Calculated properties

formula & symmetry & functional & average volume per atom [A^3/atom] & measured \\
\hline
FeNiSb$_{6}$ & Pn$\bar{3}$ & r2SCAN & 23.5 & - \\
InGa4AlSb6 & Pmm2 & MS0 & 29.9 & - \\
Ti$_{2}$Co$_{3}$NiSi$_{2}$Ge$_{2}$ & C2 & PET-OMat-S (machine-learned potential) & 13.5 & - \\
Ruddlesden–Popper NaNdTiO$_{4}$ & P4/nmm & r2SCAN & 12.9 & - \\
B$_{6}$Ge & R$\bar{3}$m & rev-vdW-DF2 & 9.6 & - \\
PdGeTe & F$\bar{4}$3m & r2SCAN & 22.1 & - \\
PrPd2Ga3 & P6/mmm & r2SCAN & 18.0 & - \\
tetragonal STO & I4/mcm & LDA & 11.5 & volume 11.84 Å³/atom (diffraction) \\